| compound | space group | system | functional | remark | result | measured |
|---|---|---|---|---|---|---|
| CuSnO(AsO$_{4}$) | C2/c | - | r2SCAN | - | As 4s orbital occupancy per atom 0.6; As 4s-band center vs. E$_{F}$ (occupied states) -11.70 eV; As 4p orbital occupancy per atom 1.2; As 4p-band center vs. E$_{F}$ (occupied states) -7.81 eV; O 2p orbital occupancy per atom 4.9; O 2p-band center vs. E$_{F}$ (occupied states) -5.43 eV | - |
| FeSi-type RuSi | - | biaxial ε$_{∥}$ = +0.75%, (111) plane | HISS | doubtful: the k-points may have missed a band edge, or a crossing of bands | calculated energy band gap 1.00 eV | unstrained RuSi (P213): band gap = 0.31 eV (activated resistivity) |